Calculated properties

monoclinic NbO2F (Cc, No. 9) | HSE06 | calculated band gap: 4.0 eV [expt.: NbO2F (alloy, Pm-3m): band gap 3.29 eV (UV-vis diffuse reflectance)]
hexagonal Sn2Hf (0001) (P6222, No. 180), 7.7-Å-thick slab | PBEsol (remark: doubtful: it includes the strain energy of another functional's geometry) | surface energy: 1.4 J/m²